DFT results

r2SCAN gives CrB-type niobium monoboride (-1.6% biaxial strain in the (001) plane) an atomic volume of 11.1 Å³ per atom. As measured, unstrained NbB (Cmcm) has a volume of 11.39 Å³/atom (diffraction).
r2SCAN predicts that monoclinic BaTi2F10 in C2/c, monoclinic has an EFG tensor eigenvalue Vzz for Ba of 4.31 ×10²¹ V/m², an EFG asymmetry parameter η at the Ba site of 0.31, a magnitude of e²qQ/h at the Ba site of 24.6 MHz, a highest ν_NQR(Ba) of 12.5 MHz, an EFG tensor eigenvalue Vzz for Ti of -3.62 ×10²¹ V/m² and an EFG asymmetry parameter η at the Ti site of 0.86.
HSE06 predicts that a Zn atom occupying a Sb lattice site in a sheet of SbBO3 (1 in 6) has a calculated largest energy gap near the Fermi level of 3.277 eV, a calculated energy separation between the highest filled and lowest empty states of 0.972 eV, a net spin magnetization integrated over the cell of 1 μB and a maximum site-projected spin moment of 0.189 μB.
r2SCAN+rVV10 predicts that orthorhombic DyTmAg2Te4 in Cmm2, orthorhombic has a closest Ag–Te contact distance of 2.87 Å, a closest Tm–Te contact distance of 2.98 Å and a closest Dy–Te contact distance of 3.02 Å.
r2SCAN+rVV10 predicts that orthorhombic PtI2Br2 in Cmmm, orthorhombic has a B0 of 28 GPa.
r2SCAN+rVV10 predicts that monoclinic Tl3Ce2YSe6 in C2/m, monoclinic has a magnetization of 0.064 T.
r2SCAN+U gives tetragonal Ba2BiCoO6 in I4/mmm, tetragonal an E_hull of 15 meV atom⁻¹, a density ρ of 7.50 g/cm^3 and an E_form (SOC) of -1.959 eV/atom.
r2SCAN gives monoclinic La2Ag2Zn3 in C2/m, monoclinic an absorptive part of the interband relative permittivity at 3 eV of 7.4 and an absorptive part of the interband relative permittivity at 5 eV of 5.6.
r2SCAN gives monoclinic Ru2CuAl6 in C2/c, monoclinic (-1% uniaxial strain along [010]) an atomic volume of 16.4 Å³ per atom.
r2SCAN gives Ba2ScTiS6 in R-3m an absorptive part of the interband relative permittivity at 3 eV of 4.5 and an absorptive part of the interband relative permittivity at 5 eV of 3.8.
rev-vdW-DF2 predicts that cubic Ce3Pd3Bi4 in I-43d, cubic has a magnetic moment of 0.00 μ_B/atom.
r2SCAN gives tetragonal Zn3Ga2Cr12S24 in I-4m2, tetragonal a closest Ga–S contact distance of 2.27 Å, a closest Zn–S contact distance of 2.32 Å and a closest Cr–S contact distance of 2.34 Å.